DFT results

At the r2SCAN level, Ca4Zr4Ge7RuO28 (P1) shows a modulus of rigidity of 51 GPa and a Young's modulus of 134 GPa.
At the r2SCAN level, ScTiGe (P-62m) shows a ΔE$_{f}$ of -0.72 eV atom⁻¹.
According to r2SCAN, CaSi(BO$_{3}$)$_{2}$ (#148) has a modulus of rigidity of 83.6 GPa, a Young's modulus of 212 GPa, a Poisson's ratio ν of 0.27, a ρ of 3.27 g cm⁻³, a B of 142 GPa and a universal anisotropy index (5G_V/G$_{R}$ + K$_{V}$/K$_{R}$ − 6) of 2.3.
Experiment gives Zn0.75Mg0.25S (alloy, P63mc) a band gap of 3.95 eV (film, 300 K, optical transmission). At the HSE06 level, Al substituting for Zn ($\mathrm{Al_{Zn}}$) (site 1 of 3) in MgZn$_{3}$S$_{4}$ (#8) (sublattice concentration 1/12) shows a theoretical largest gap near E$_{F}$ of 3.283 eV and a theoretical occupied-unoccupied gap of 0.000 eV.
According to r2SCAN, KRh$_{2}$SbP (#107) has a per-atom electron population of the occupied Sb(5p) states of 3.5, an occupied Sb 5p band centre relative to E$_{F}$ of -3.58 eV, a per-atom electron population of the occupied P(3p) states of 3.6 and an occupied P 3p band centre relative to E$_{F}$ of -4.59 eV.
At the r2SCAN+rVV10 level, C$_{16}$H$_{16}$O$_{4}$S (#2) shows a per-atom electron population of the occupied C(2p) states of 2.9, a carbon 2p band centre (filled states only, valence band top at zero) of -4.27 eV, a per-atom electron population of the occupied H(1s) states of 0.7, a hydrogen 1s band centre (filled states only, valence band top at zero) of -5.08 eV, a per-atom electron population of the occupied O(2p) states of 4.7 and an oxygen 2p band centre (filled states only, valence band top at zero) of -3.46 eV.
According to r2SCAN and r2SCAN+rVV10, Sr$_{3}$TaAs$_{3}$O (#62) has a total (electronic + ionic) dielectric constant of 11.8.
According to r2SCAN, Zr$_{6}$Ru$_{7}$Al$_{16}$ (#225) has a modulus of rigidity of 76.9 GPa, a Young's modulus of 198 GPa, a Poisson's ratio ν of 0.29, a ρ of 6.03 g cm⁻³, a B of 158 GPa and a universal anisotropy index (5G_V/G$_{R}$ + K$_{V}$/K$_{R}$ − 6) of 0.70.
According to r2SCAN, Hf$_{5}$Co$_{2}$Ir (#140) has a principal EFG component V$_{zz}$ at the Co site of 5.33 ×10²¹ V/m², a Co quadrupolar asymmetry parameter η$_{Q}$ of 0.73, an absolute value of the nuclear quadrupole coupling constant of cobalt of 54.2 MHz and a highest pure quadrupole resonance frequency of cobalt of 11.0 MHz.
At the r2SCAN level, NiAs-type IrSn (#194) (remark: without LO-TO splitting) shows a highest phonon wavenumber at q = 0 (without LO–TO splitting) of 172 1/cm.
At the HSE06 level, a neutral Co-site vacancy ($\mathrm{V_{Co}}$) in Ta$_{4}$CoP (#124) (24-atom supercell) shows an electronic density of states near the Fermi level (within about 0.4 eV) of 0.552 states/eV per atom.
At the r2SCAN level, La$_{2}$BeSiO$_{6}$(210) surface (#225) shows a surface energy σ of 0.91 J m⁻².
At the r2SCAN level, Cu$_{4}$ZnFeGe$_{2}$S$_{8}$ (#38) shows a mean atomic volume of 18.5 Å3/atom.
According to r2SCAN+SOC, holes in CaHI (P4/nmm) has a S (600 K, doping 1e+18 cm⁻³) of 591 μV/K, a S (600 K, doping 1e+19 cm⁻³) of 394 μV/K, a S (600 K, doping 1e+20 cm⁻³) of 209 μV/K and a S (600 K, doping 1e+21 cm⁻³) of 89 μV/K.
According to PET-OMat-S (machine-learned potential), chalcopyrite CuGaS2 (I-42d) (+0.75% uniaxial strain along [100]) has an elastic strain energy of 0.219 meV per atom and a stress along the uniaxial loading direction (positive for tension) of 0.471 GPa.
According to r2SCAN, SrCaZnN$_{2}$ (#107) has an E above hull of 33 meV per atom, an E$_{coh}$ per atom of 3.75 eV atom⁻¹ and a ρ of 4.18 g cm⁻³.
According to r2SCAN with HSE06 band edges, C substituting for O ($\mathrm{C_{O}}$) in CaTe$_{2}$O$_{5}$ (#14) (Wyckoff position 4e (0.48, 0.61, 0.09), at the chemical potential limit most favorable to the defect) (remark: further charges may be stable) has a defect formation energy E^f for a mid-gap Fermi level of 4.91 eV.
According to r2SCAN+rVV10, C10H8Br2CdN2 (Pban) has an in-plane m$_{e}$* of 3.9 m_0, a m$_{e}$* (DOS) of 5.7 m_0, a CB effective density of states at 300 K of 3.4e+20 per cm³, an energy difference between the first and second conduction bands of 0.00 eV, an effective mass of holes of 1.3 m_0 and an in-plane hole effective mass m*$_{h}$,∥ of 0.84 m_0.
At the r2SCAN+rVV10 level, ZrGeTeSe$_{3}$ (#36) shows an average vibrational frequency of the zirconium atoms of 180 1/cm, an average vibrational frequency of the germanium atoms of 168 1/cm, an average vibrational frequency of the tellurium atoms of 109 1/cm and an average vibrational frequency of the selenium atoms of 146 1/cm.
According to r2SCAN, Y$_{2}$PdGe$_{3}$ (#69) has an ε′(633 nm) of 5.2 and an imaginary dielectric function ε$_{2}$(633 nm) of 23.
At the r2SCAN+SOC level, Zr8VSn2 (Immm) shows a V orbital magnetic moment (spin quantization axis along b) of -0.032 Bohr magnetons and a m$_{orb}$(V) for M ∥ a of -0.030 Bohr magnetons.
At the r2SCAN+rVV10 level, RbInAs (#12) shows a m$_{e}$* (DOS) of 0.54 m_0, a CB effective density of states at 300 K of 9.9e+18 per cm³, an energy difference between the first and second conduction bands of 0.92 eV, an effective mass of holes of 0.94 m_0, a density of states effective mass of holes of 1.7 m_0 and an effective DOS N$_{v}$ (T = 300 K) of 5.7e+19 per cm³.
According to PET-OMAD-S (machine-learned potential), CsRbMg2P2 (P4mm) has a wavenumber of the lowest-lying optical phonon at the Brillouin zone centre (negative if imaginary) of 65.00 1/cm.
At the r2SCAN level, Sr$_{2}$Ca$_{6}$Mg (#12) shows an average Bader charge of Sr of 0.93 e, an average Bader charge of Ca of 0.02 e and an average Bader charge of Mg of -1.96 e.